Computed values

We ran DFT (PBEsol) on CdSnO₂ (P4mm) and found that its theoretical smallest valence-to-conduction band gap at the same k-point is 1.033 eV. We ran PBE0@PBE on alpha-AlF₃ and found that its theoretical smallest valence-to-conduction band gap at the same k-point is 11.06 eV. In experiments on it, the band gap is 11.0 eV (approximate value). We ran HSEsol on FeP₂ (Pnnm) (fixed RuP₂ cell) (remark: doubtful: the k-points may have missed a band edge, or a crossing of bands) and found that its theoretical smallest valence-to-conduction band gap at the same k-point is 1.688 eV. We ran r2SCAN+D3(BJ) on a sheet of PbI2 (two layers, parallel, I over a deeper I) and found that its theoretical smallest valence-to-conduction band gap at the same k-point is 2.906 eV. When O3-ScNaO₂ (8 GPa) is calculated with HSEsol, the theoretical smallest valence-to-conduction band gap at the same k-point is 6.565 eV. We ran PBE0 on rock-salt BaS (Fm-3m) (ε_biax = -0.75% in the (111) plane) and found that its theoretical smallest valence-to-conduction band gap at the same k-point is 4.105 eV. Experiment gives unstrained BaS (NaCl type, Fm-3m) a smallest direct gap of 3.94 eV (single crystal, 2 K, direct gap at X point). We ran r2SCAN+rVV10 on PbCsBr₂Cl (P4/mmm) (ε_biax = +2% in the (110) plane) and found that its theoretical smallest valence-to-conduction band gap at the same k-point is 1.746 eV. Measurements on unstrained PbCsBr2Cl (alloy, Pnma) find a band gap of 2.59 eV. We ran HSE06@PBE on spinel MgGa2O4 (Fd-3m) and found that its theoretical smallest valence-to-conduction band gap at the same k-point is 5.004 eV. When fluorite CdF2 (Fm-3m) (-1.6% biaxial strain in the (001) plane) is calculated with DFT-LDA, the theoretical smallest valence-to-conduction band gap at the same k-point is 3.320 eV. Experiment gives unstrained CdF2 (Fm-3m) a smallest direct gap of 8.7 eV. When a sheet of Bi2S3 (two layers, parallel, S over Bi) is calculated with DFT-LDA, the theoretical smallest valence-to-conduction band gap at the same k-point is 0.781 eV. When α-AlH₃ (1.5 GPa) is calculated with GW (G0W0@PBE), the theoretical smallest valence-to-conduction band gap at the same k-point is 4.888 eV. Experimentally, AlH3 (R-3c) at ambient pressure has an optical gap of 3.72 eV (powder, UV-vis diffuse reflectance absorption edge). We ran GLLB-SC on rock-salt SrSe (Fm-3m) and found that its theoretical smallest valence-to-conduction band gap at the same k-point is 4.815 eV. In the lab, it shows a smallest direct gap of 4.47 eV (single crystal, optical spectra). When ordered Sn₀.₁₂₅Ge₀.₁₂₅Si₀.₇₅ (R3m) is calculated with PW91, the theoretical smallest valence-to-conduction band gap at the same k-point is 0.249 eV. When ordered In₀.₅Ga₀.₅AlO₃ (R3) (uniaxial strain ε = -1% along [0001]) is calculated with HSE06@PBE, the theoretical smallest valence-to-conduction band gap at the same k-point is 5.185 eV. When GaCaSiH (P3m1) (fixed SrGaSiH cell) is calculated with HSE06 hybrid DFT, the theoretical smallest valence-to-conduction band gap at the same k-point is 1.824 eV. When Mg₃NF₃ (Pm-3m) (ε_biax = +1.2% in the (111) plane) is calculated with DFT (PBEsol), the theoretical smallest valence-to-conduction band gap at the same k-point is 3.525 eV.